Calculated properties

According to hybrid DFT (HSE06), monoclinic Tl2Ti2O7 [C2/m, no. 12] has a theoretical Eg of 3.16 eV.
According to DFT (r2SCAN), tetragonal VNi9Al2 [P4/mmm, no. 123] has an elastic stiffness C11 of 303 GPa, an elastic stiffness C12 of 171 GPa, an elastic stiffness C13 of 173 GPa, an elastic stiffness C33 of 299 GPa, an elastic stiffness C44 of 153 GPa and an elastic stiffness C66 of 149 GPa.
At the r²SCAN+rVV10 level, RbCuHfTe2Se [Cmcm] shows an E above hull of 8 meV per atom, a cohesive energy per atom of 4.25 eV atom⁻¹, a ρ_calc of 6.61 g cm⁻³ and a formation enthalpy with spin-orbit coupling of -1.021 eV atom⁻¹.
At the DFT (r2SCAN) level, tetragonal Zr4RhCu [P4/mmm, no. 123] shows a perceptual lightness L* of 82, an a* coordinate in CIELAB color space of -1, a CIELAB b* (+ yellow, − blue) of 3 and a C* (CIELAB color) of 3.
According to r²SCAN with HSE06 band edges, a Te_As center in clinosafflorite (CoAs2) (4e site, x = 0.35, y = 0.63, z = 0.13, in the growth limit that most favours the defect) has a midgap formation energy of 0.10 eV.
According to DFT (LDA), hexagonal Ti4InC2P [P-6m2, no. 187] has a D(E) averaged from about 0.4 eV below to about 0.4 eV above EF of 0.518 states/eV per atom.
According to hybrid DFT (HSE06), trigonal Ni2CoCuSn4 [P-3m1, no. 164] has a mean atomic volume of 17.2 Å³ per atom.
At the r²SCAN+rVV10 level, tetragonal Rb3Ta2NCl10 [I4/mmm, no. 139] shows a mh (∥ ab) of 3.6 m_0 and a hole effective mass along the c axis of 2.8 m_0.
At the DFT-PBEsol level, a (110)-oriented surface of tetragonal Sc4RhPd3 [P4/mmm, no. 123] (9.1 Å thick film) shows a theoretical Eg of 0.00 eV.
According to hybrid DFT (HSE06), orthorhombic Sc2Al3P3S3 [Pmm2, no. 25] has a theoretical min. direct gap of 2.813 eV.
At the DFT (r2SCAN) level, triclinic Ag14Sn2Se9 [P-1, no. 2] shows an E_f of -0.11 eV atom⁻¹.
According to DFT (r2SCAN), tetragonal Ba2Mg3In4Al [P-4m2, no. 115] has an interband imaginary permittivity ε″ at 3 eV of 13 and an interband imaginary permittivity ε″ at 5 eV of 3.3.
At the DFT (r2SCAN) level, monoclinic AgCuScF6 [C2/c, no. 15] (calculated at 300 K) shows a κL along a in a single 100 nm grain of 1.1 W/mK, a lattice thermal conductivity κL of an individual 100 nm crystallite along the b axis of 1.2 W/mK and a phonon thermal conductivity in the c direction inside one 100 nm grain of 0.68 W/mK.
According to r²SCAN+rVV10, Cu2HfS3 [P21/m] has a m*e (∥ layers) of 0.57 m_0, an electron effective mass for density of states calculations of 1.7 m_0, a 300 K effective density of conduction-band states NC of 5.4e+19 cm^-3, a splitting between the lowest and second-lowest conduction bands of 0.13 eV, a hole effective mass mp* of 1.2 m_0 and a hole mass mh along the layers of 0.81 m_0.
At the r²SCAN and r²SCAN+rVV10 level, monoclinic Ag2SiTe3 [Cc, no. 9] (remark: signs depend on the cell's orientation) shows a bare electronic contribution to r11 of -6.95 pm/V, a bare electronic contribution to r42 of -7.63 pm/V, a bare electronic contribution to r62 of 7.92 pm/V, a bare electronic contribution to r23 of -8.42 pm/V, a bare electronic contribution to r21 of 7.64 pm/V and a bare electronic contribution to r13 of -5.10 pm/V.
At the DFT (r2SCAN) level, TmFe3Si2 [P6/mmm] (remark: 4f moments left out) shows a net magnetic moment μ of 0.00 μB/atom.
According to DFT (r2SCAN), tetragonal La2MgZn3Ge4 [P-4m2, no. 115] has a shear modulus μ of 32.5 GPa, an elastic modulus of 84.7 GPa, a negative ratio of transverse to axial strain of 0.30, a ρ_calc of 6.37 g cm⁻³, an incompressibility K of 71.0 GPa and an elastic anisotropy index Aᵁ of 0.30.
When Cd2PCl2 (P21/c) is measured, the volume is 23.90 Å³/atom (diffraction). At the DFT (r2SCAN) level, monoclinic Cd2PCl2 [P2_1/c, no. 14] shows a mean atomic volume of 24.3 Å³ per atom.
At the hybrid DFT (HSE06) level, orthorhombic Ga2TaAsO8 [Cmmm, no. 65] ((010)-plane biaxial strain: -3.6%) shows a theoretical Eg of 3.62 eV.
At the r²SCANh level, monoclinic Lu12AuTa3O26(O2) [P2, no. 3] shows a net magnetic moment μ of 0.00 μB/atom.
According to DFT (r2SCAN), tetragonal Ti2CrNi9 [P4/mmm, no. 123] has an ωp of 2.52 eV, a root-mean-square Fermi velocity of 1.81 ×10⁵ m/s, a product of electrical resistivity ρ and carrier mean free path λ of 23.0 ×10⁻¹⁶ Ω m², a lowest plasma frequency ωp of 2.06 eV, a plasma frequency along the direction where it is highest of 2.72 eV and a ρ × λ (best axis) of 18.5 ×10⁻¹⁶ Ω m².
According to r²SCAN+SOC, holes in half-Heusler ZrNiSn [F-43m] (remark: The undoped crystal's own electrons and holes change the coefficient by 10 μV/K or more up to 10¹⁸ per cm³ at 600 K and up to 10²⁰ at 900 K, and the second set's often at heavier doping and lower temperature too. Those values, of which some even have their sign reversed, hang on the gap, and on giving electrons and holes the same relaxation time. HSE06 gives these bands a gap of 0.58 eV) has a max. power factor/τ (T = 300 K) of 19 ×10¹⁰ W/(m K² s), a max. power factor/τ (T = 600 K) of 46 ×10¹⁰ W/(m K² s) and a max. power factor/τ (T = 900 K) of 75 ×10¹⁰ W/(m K² s).
At the r²SCAN+rVV10 level, orthorhombic YZnInSe3 [Pnma, no. 62] shows an E_f of -1.24 eV atom⁻¹.
According to hybrid DFT (HSE06), rhombohedral ThNF [R-3m, no. 166] ((0001)-plane biaxial strain: +2.25%) has a lowest ω_opt(Γ) (< 0 if imaginary) of 97.00 cm-1.